crystal & space group & theory & result & experimental value \\
\hline
Pr5Sn3 & P63/mcm & r2SCAN meta-GGA & shear modulus 32.7 GPa; Young's modulus E 81.3 GPa; Poisson's ratio (μ) 0.25; ρ$_{calc}$ 6.67 g/cc; bulk modulus 52.8 GPa; Ranganathan–Ostoja-Starzewski anisotropy index 0.08 & - \\
Sc8Pt24B & Pm-3m & r2SCAN meta-GGA & shear modulus 87 GPa; Young's modulus E 230 GPa & - \\
tetragonal La$_2$Mo$_3$O$_{12}$ & No. 113 & r2SCAN meta-GGA & shear modulus 22.1 GPa; Young's modulus E 58.0 GPa; Poisson's ratio (μ) 0.31; ρ$_{calc}$ 3.90 g/cc; bulk modulus 51.5 GPa; Ranganathan–Ostoja-Starzewski anisotropy index 0.14 & La2Mo3O12 (C2/c): density = 4.77 g/cm³ (289 K) \\
monoclinic RhIr & No. 12 & r2SCAN meta-GGA & shear modulus 203 GPa; Young's modulus E 505 GPa; Poisson's ratio (μ) 0.25; ρ$_{calc}$ 17.6 g/cc; bulk modulus 330 GPa; Ranganathan–Ostoja-Starzewski anisotropy index 0.23 & - \\
Nb3S4 & Pnnm & r2SCAN+rVV10 & shear modulus 82 GPa; Young's modulus E 201 GPa & - \\
rhombohedral Na$_3$In$_3$SnS$_8$ & No. 166 & r2SCAN meta-GGA & shear modulus 28.5 GPa; Young's modulus E 70.7 GPa; Poisson's ratio (μ) 0.24; ρ$_{calc}$ 3.92 g/cc; bulk modulus 43.0 GPa; Ranganathan–Ostoja-Starzewski anisotropy index 0.55 & - \\
monoclinic PdAuSe$_4$ & No. 10 & r2SCAN meta-GGA & shear modulus 20.7 GPa; Young's modulus E 52.1 GPa; Poisson's ratio (μ) 0.26; ρ$_{calc}$ 7.56 g/cc; bulk modulus 30.9 GPa; Ranganathan–Ostoja-Starzewski anisotropy index 1.9 & - \\
tetragonal LaInO & No. 129 & r2SCAN meta-GGA & shear modulus 14.8 GPa; Young's modulus E 40.9 GPa; Poisson's ratio (μ) 0.38; ρ$_{calc}$ 6.25 g/cc; bulk modulus 57.3 GPa; Ranganathan–Ostoja-Starzewski anisotropy index 6.2 & - \\
rhombohedral TiMo$_4$Fe$_3$ & No. 166 & DFT (PBEsol) & shear modulus 85 GPa; Young's modulus E 229 GPa & - \\
monoclinic Sr$_3$Ir$_2$O$_7$ & No. 13 & r2SCAN meta-GGA & shear modulus 53.3 GPa; Young's modulus E 143 GPa; Poisson's ratio (μ) 0.34; ρ$_{calc}$ 7.94 g/cc; bulk modulus 153 GPa; Ranganathan–Ostoja-Starzewski anisotropy index 1.2 & Sr3Ir2O7 (I4/mmm): bulk modulus = 157 GPa (298 K, synchrotron powder XRD in diamond anvil cell) \\
tetragonal ordered CdTe$_{0.5}$Se$_{0.5}$ & No. 115 & r2SCAN+rVV10 & shear modulus 14 GPa; Young's modulus E 38 GPa & - \\
ZnBeSe2 & I-42d & r2SCAN meta-GGA & shear modulus 41.4 GPa; Young's modulus E 104 GPa; Poisson's ratio (μ) 0.26; ρ$_{calc}$ 4.88 g/cc; bulk modulus 72.1 GPa; Ranganathan–Ostoja-Starzewski anisotropy index 0.54 & - \\
rhombohedral BaSr$_3$In$_3$ & No. 166 & r2SCAN meta-GGA & shear modulus 14.7 GPa; Young's modulus E 36.7 GPa; Poisson's ratio (μ) 0.25; ρ$_{calc}$ 4.49 g/cc; bulk modulus 24.5 GPa; Ranganathan–Ostoja-Starzewski anisotropy index 0.43 & - \\
TiNb2 & P21/m & r2SCAN+rVV10 & shear modulus 30 GPa; Young's modulus E 84 GPa & - \\
TbPd2Sn & Fm-3m & r2SCAN meta-GGA & shear modulus 20.0 GPa; Young's modulus E 56.8 GPa; Poisson's ratio (μ) 0.42; ρ$_{calc}$ 10.6 g/cc; bulk modulus 119 GPa; Ranganathan–Ostoja-Starzewski anisotropy index 0.13 & - \\
tetragonal GeO$_2$ & No. 122 & r2SCAN meta-GGA & shear modulus 19.1 GPa; Young's modulus E 46.8 GPa; Poisson's ratio (μ) 0.22; ρ$_{calc}$ 3.62 g/cc; bulk modulus 27.5 GPa; Ranganathan–Ostoja-Starzewski anisotropy index 0.90 & GeO2 (amorphous): shear modulus = 18 GPa, Poisson's ratio = 0.192, bulk modulus = 24 GPa (adiabatic); GeO2 (amorphous, vitreous): Young's modulus = 43.3 GPa (298 K); GeO2 (rutile, P42/mnm): density = 6.2777 g/cm³ (298 K, X-ray density) \\
alpha-Li$_5$AlO$_4$ & - & r2SCAN meta-GGA & shear modulus 59.4 GPa; Young's modulus E 146 GPa; Poisson's ratio (μ) 0.23; ρ$_{calc}$ 2.29 g/cc; bulk modulus 88.7 GPa; Ranganathan–Ostoja-Starzewski anisotropy index 0.11 & Li5AlO4 (phase not stated): density = 2.22 g/cm³ \\
MgHgGeSiAsP3 & P1 & r2SCAN+rVV10 & shear modulus 37 GPa; Young's modulus E 95 GPa & - \\
α-LiNH$_2$ & - & r2SCAN meta-GGA & shear modulus 16.5 GPa; Young's modulus E 41.4 GPa; Poisson's ratio (μ) 0.26; ρ$_{calc}$ 1.22 g/cc; bulk modulus 28.6 GPa; Ranganathan–Ostoja-Starzewski anisotropy index 0.16 & density = 1.178 g/cm³ (290.65 K) \\
orthorhombic CoPdGe & No. 63 & DFT (PBEsol) & shear modulus 48 GPa; Young's modulus E 133 GPa & - \\
Ca2ScGaS5 & Cmc21 & r2SCAN meta-GGA & shear modulus 30.9 GPa; Young's modulus E 78.0 GPa; Poisson's ratio (μ) 0.26; ρ$_{calc}$ 3.11 g/cc; bulk modulus 53.8 GPa; Ranganathan–Ostoja-Starzewski anisotropy index 0.74 & - \\
tetragonal Sr$_5$Ti$_5$O$_{13}$ & No. 83 & r2SCAN meta-GGA & shear modulus 80 GPa; Young's modulus E 201 GPa & - \\
hexagonal TmPt$_2$Sn & No. 194 & r2SCAN meta-GGA & shear modulus 55.6 GPa; Young's modulus E 148 GPa; Poisson's ratio (μ) 0.33; ρ$_{calc}$ 14.3 g/cc; bulk modulus 147 GPa; Ranganathan–Ostoja-Starzewski anisotropy index 0.08 & - \\
monoclinic Mn$_3$Fe$_3$(PO$_4$)$_4$ & No. 4 & r2SCAN meta-GGA & shear modulus 34 GPa; Young's modulus E 91 GPa & - \\
monoclinic Li$_2$PbNiO$_4$ & No. 13 & r2SCAN+U & shear modulus 48 GPa; Young's modulus E 125 GPa & - \\
tetragonal La$_4$GaGe$_2$ & No. 122 & r2SCAN meta-GGA & shear modulus 19.6 GPa; Young's modulus E 51.9 GPa; Poisson's ratio (μ) 0.33; ρ$_{calc}$ 6.18 g/cc; bulk modulus 49.7 GPa; Ranganathan–Ostoja-Starzewski anisotropy index 0.99 & - \\
monoclinic Sc$_6$SbS$_5$ & No. 12 & r2SCAN+rVV10 & shear modulus 57 GPa; Young's modulus E 143 GPa & - \\
monoclinic Fe$_2$O$_3$ & No. 12 & r2SCAN+U+rVV10 & shear modulus 60 GPa; Young's modulus E 160 GPa & Fe2O3 (hematite, R-3c): shear modulus = 91 GPa (298 K), Young's modulus = 275 GPa \\
orthorhombic Co$_{12}$Rh$_3$Pt & No. 44 & r2SCAN meta-GGA & shear modulus 86 GPa; Young's modulus E 229 GPa & - \\
tetragonal FeAlSi & No. 99 & r2SCAN meta-GGA & shear modulus 84 GPa; Young's modulus E 202 GPa & - \\
theta-Al2O3 & C2/m & r2SCAN+rVV10 & shear modulus 114 GPa; Young's modulus E 288 GPa & Al2O3 (phase not stated): shear modulus = 154 GPa (296 K, fiber, 20 um diameter); Al2O3 (sapphire, R-3c): Young's modulus = 379 GPa (single crystal) \\
monoclinic Ti$_3$Nb$_2$Mo & No. 11 & r2SCAN meta-GGA & shear modulus 46 GPa; Young's modulus E 126 GPa & - \\